Computed values

compound; space group; case; functional; volume [Å³ per atom]; experiment
Ag1 In1 Sn3; C2/m, monoclinic; -; r²SCAN; 26.2; -
Cu8 Ru1; I4/mmm, tetragonal; -; HSE; 12.2; -
Al1 In5 P4 Sb2; Cm, monoclinic; -; PET-OMAD-S (machine-learned potential); 27.3; -
Br5 Fe1 Pb1; C2/c, monoclinic; -; r2SCAN+U+rVV10; 36.9; -
Cs2 O8 Pb1 S2; R-3m, rhombohedral; -; LDA; 15.4; -
C₁₀H₁₀Br₂Cl₄CuN₂; C2/c, monoclinic; -; r2SCAN+rVV10; 14.0; -
C1 Hf3 N2 Ti6; C2/m, monoclinic; -; r²SCAN; 15.1; -
Fe1 V4; I4/m, tetragonal; P = 6 GPa; MACE-MPA-0 (machine-learned potential); 12.4; -
La4PS3; I4/mmm; -; r2SCAN+rVV10; 25.8; -
Ba1 La1 P2 Pd2; C2/m, monoclinic; -; GGA-PBEsol; 21.9; -
WB2; R-3m; -; r²SCAN; 9.3; WB2 (P6/mmm): volume 8.03 Å³/atom (diffraction)
Cu4 Ge1; I4/m, tetragonal; -; r²SCAN; 12.2; -